Compound & Symmetry & Case & Theory & Result & experiment \\
\hline
SrInAl & Pnma, no. 62 & - & DFT-r2SCAN & energy above the convex hull 17 meV/atom; cohesive energy (E_coh) 3.04 eV atom⁻¹; total DOS at the Fermi energy 0.21 per eV per atom; γ_band 1.50 mJ/(mol K²); density 4.64 g/cm3 & - \\
HoCo4B4 & P42/nmc, no. 137 & - & DFT-r2SCAN & energy above the convex hull 8 meV/atom; total DOS at the Fermi energy 0.35 per eV per atom; γ_band 7.47 mJ/(mol K²); density 8.60 g/cm3; M_tot (excl. 4f) 0.00 μB per formula unit & - \\
TiFeCoNi & Pmmm, no. 47 & - & DFT-r2SCAN & energy above the convex hull 108 meV/atom; cohesive energy (E_coh) 4.92 eV atom⁻¹; total DOS at the Fermi energy 0.52 per eV per atom; γ_band 4.92 mJ/(mol K²); density 7.73 g/cm3 & - \\
Zr2VC2N & P-3m1, no. 164 & - & PBEsol+DMFT & Sommerfeld coefficient γ 3.600 mJ/(mol K²) & - \\
HfGeS3 & Pnma & - & a learned potential, harmonic, on a structure that the potential relaxed and DFT didn't & first phononic band gap edge ratio from a machine-learned interatomic potential (upper/lower, 1 when there is no gap) 1.17; zero-point vibrational energy (ZPVE) from a machine-learning interatomic potential 37.8 meV/atom; vibrational contribution to the entropy at T = 298 K (ML potential) 156.5 J/(mol K) & - \\
InBi & I4/m, no. 87 & - & r2SCAN+rVV10 & energy above the convex hull 71 meV/atom; cohesive energy (E_coh) 2.57 eV atom⁻¹; total DOS at the Fermi energy 0.52 per eV per atom; γ_band 2.44 mJ/(mol K²); density 9.06 g/cm3; SOC-corrected formation energy 0.034 eV atom⁻¹ & - \\
MnGa4 & Im-3m, no. 229 & -1% isotropic strain within the (001) plane & PBEsol+DMFT & Sommerfeld coefficient γ 18.405 mJ/(mol K²) & MnGa4 (Im-3m): Sommerfeld coefficient 9.15 mJ/(mol K²) (at low temperatures, by relaxation calorimetry, on several crystals glued together) \\
Ni4Cu4Zn & I4/mmm & - & DFT-r2SCAN & energy above the convex hull 39 meV/atom; cohesive energy (E_coh) 3.98 eV atom⁻¹; total DOS at the Fermi energy 0.55 per eV per atom; γ_band 11.61 mJ/(mol K²); density 9.23 g/cm3 & - \\